Computed values

Compound; Space group; System; Method; Remark; Result; experimental value
Gd2Ni3B6; Cmmm; -; PBEsol; -; "mean linear thermal expansion coefficient at 300 K (full QHA, PBEsol) 8.2 ppm/°C; degree of compensation of positive thermal expansion by NTE modes at T = 300 K, calculated with PBEsol 0.0 %"; -
hcp rhenium; -; +2.4% isotropic strain within the (0001) plane; PBE; without LO-TO splitting; top zone-centre optical mode 106 1/cm; -
La2Os2I; No. 194; -; r2SCAN+rVV10; -; ΔH_f -0.7 eV per atom; -
Mn2TaSi; No. 225; -; PBE; -; "maximum local moment m_max 0.56 μB; saturation magnetisation μ_0M_s 0.22 T; modulus of the electron spin polarization P(E_F) 85 %; lowest energy among non-FM spin configurations, referenced to FM 13 meV per magnetic atom"; -
CsScSe2; No. 166; -; PBE; -; V/N 30 Å³ per atom; -
tellurium(IV) oxide; No. 96; -; GLLB-SC; -; computed direct band gap 4.765 eV; smallest direct gap = 3.79 eV (alpha-TeO2 (paratellurite), powder, diffuse reflectance spectroscopy)
Sr2HgO3; No. 38; -; r2SCAN; -; magnetization M 0.0 μB/atom; -
Cr3GeC; No. 63; without spin polarization; r2SCAN; -; bulk modulus B_0 225 GPa; -
LaThAs2S2; P4mm; -; PBE; -; "calculated density 7.00 g cm⁻³; decomposition energy ΔE_d (compound minus competing phases) -29 meV atom⁻¹; atomisation energy per atom 5.41 eV per atom; N(E_F) 0.26 per eV per atom"; -
vacancy-ordered double perovskite Rb2PbCl6; Fm-3m; -; HSE06; -; "computed smallest direct band-gap energy E_g,dir 2.66 eV; calculated density 3.44 g cm⁻³; decomposition energy ΔE_d (compound minus competing phases) -38 meV atom⁻¹"; -
langbeinite-type Cs2Mg2W3O12; -; -; a hybrid's calculation of manganese's light (HSE06 ΔSCF on r2SCAN+U's structure, scaled to measurement); -; Mn²⁺ photoluminescence (PL) energy 1.73 eV; -
AgMg2AlS4; No. 31; -; r2SCAN; -; "calculated density 2.94 g cm⁻³; decomposition energy ΔE_d (compound minus competing phases) 5 meV atom⁻¹; atomisation energy per atom 4.00 eV per atom"; -
tungsten dinitride(0001); No. 187; -; r2SCAN+rVV10; -; "surface semilocal ionization energy 6.66 eV; surface semilocal EA 5.41 eV"; -
ScAlN2; No. 186; -; HSE06; -; ΔH_f -1.6 eV per atom; -
delafossite CuAlO2; R-3m; -0.75% uniaxial strain along [11-20]; PBEsol; doubtful; hole eff. mass (directional harmonic avg.) 2.028 m_e; unstrained CuAlO2 (delafossite 3R, R-3m): hole mass = 0.6 m_e (single crystal, in the basal plane, 300 K, ARPES)
B2 ZrRu; Pm-3m; at 8 GPa; PBEsol; -; "λ 0.172; electron MFP at 300 K 32.05 nm"; -